DFT results

- Au (space group Fm-3m), (211) surface: DFT (r2SCAN) surface formation energy 0.99 J m-2 [observed: Au (Fm-3m): mean surface energy = 1.41 J/m² (at melting point, in vacuum, zero creep)]
- HgS (space group R3m): DFT (PBE) volumetric mass density 7.35 g/cc, E_hull (compound itself excluded from the hull) 111 meV/atom, E_coh 1.66 eV/atom, total density of states (TDOS) at EF 0.01 per eV per atom [observed: HgS (phase not stated): density = 8.1 g/cm³ (given as specific gravity), cohesive energy = 95 kcal/mol]
- Na3SCl (space group R3c): DFT (r2SCAN) electronic contribution to the dielectric constant 2.74
- tetragonal LaIrAs (space group I4_1md, #109): DFT (r2SCAN) shear modulus G 36 GPa, Young's modulus 97 GPa
- Sr3O(O2)2 (space group Cm): DFT (r2SCAN) volumetric mass density 4.73 g/cc
- half-Heusler TiPdGe: PET-OMat-S (machine-learned potential) longitudinal sound velocity vl (polycrystalline) 5.414 km s⁻¹, transverse wave speed cT in a polycrystalline solid 2.788 km s⁻¹, Debye temperature (elastic) 357.1 K
- Ga2AlN3 (space group P3m1): PBEsol+D3(BJ) computed min. direct gap 2.405 eV [observed: Ga2AlN3 (alloy, P63mc): band gap = 4.09 eV (film, photoluminescence peak)]
- SmAu4Al8 (space group I4/mmm): DFT (r2SCAN) average volume per atom 17.4 Å³/atom